Computed values

InGaSe2Te (#8), biaxially strained by -2.25% in the (001) plane | optPBE-vdW | lowest zone-centre optic mode frequency (negative when imaginary) 11.56 cm-1
Hf6Si2B (#189) | r2SCAN | mean atomic volume 17.8 A^3/atom
BiI3-type ferric chloride | HSE06 | calculated VBM–CBM gap 2.86 eV
Na2LaNpO6 (P21/c) | r2SCAN | 5f-projected electron count per Np site in the occupied bands 3.5 | occupied Np 5f band center relative to the valence band maximum -1.87 eV | 2p-projected electron count per O site in the occupied bands 4.6 | occupied O 2p band center relative to the valence band maximum -1.75 eV
Na2RuNbO6 (P21/c) | r2SCAN | intraband plasma frequency 0.33 eV | square root of the mean-square Fermi velocity 1.52 ×10⁵ m/s | interconnect figure of merit ρλ 859 ×10⁻¹⁶ Ω m² | lowest free-carrier plasma energy 0.03 eV | maximum plasma energy ħω_p 0.42 eV | ρλ along the most favorable axis 561 ×10⁻¹⁶ Ω m²
HfNiPtIn (#216) | r2SCAN | intraband plasma frequency 4.91 eV | square root of the mean-square Fermi velocity 5.14 ×10⁵ m/s | interconnect figure of merit ρλ 10.7 ×10⁻¹⁶ Ω m²
Mg2ZrSnO6 (R3) | HSE06 | calculated direct gap Eg^dir 5.91 eV | calculated SOC-corrected band gap 5.83 eV | calculated Eg^dir (with SOC) 5.89 eV
rock-salt lead telluride | r2SCAN+rVV10 (remark: without LO-TO splitting) | highest optical phonon frequency at Γ 32 cm-1 [experiment: highest zone-centre phonon 31.69 cm⁻¹ (300 K, zone-centre TO phonon)]